First-principles data

antifluorite Rb2Te | r²SCAN+rVV10 | formation energy from the elements -1.19 eV atom⁻¹
rhombohedral Li3NbS3Se (space group R3m) | GGA-PBEsol | formation energy from the elements -1.09 eV atom⁻¹
NbW4PtAl2 (space group Pm) | r²SCAN | formation energy from the elements -0.10 eV atom⁻¹
CdSc4Ir2 (space group R-3m) | GGA-PBEsol | formation energy from the elements -0.67 eV atom⁻¹
Sr2PbO4 (space group Pbam) | r²SCAN | formation energy from the elements -2.27 eV atom⁻¹; vs experiment: formation enthalpy = -2.317 eV/atom (powder, 298.15 K, isoperibol solution calorimetry in 6M HCl)
trigonal Pd4Cu3Ga2 (space group P-3m1) | r²SCAN | formation energy from the elements -0.41 eV atom⁻¹
monoclinic Sc4Hf2C3S3 (space group C2/c) | r²SCAN | formation energy from the elements -1.55 eV atom⁻¹
BaNiSb2 (space group Fmm2) | r²SCAN+rVV10 | formation energy from the elements -0.68 eV atom⁻¹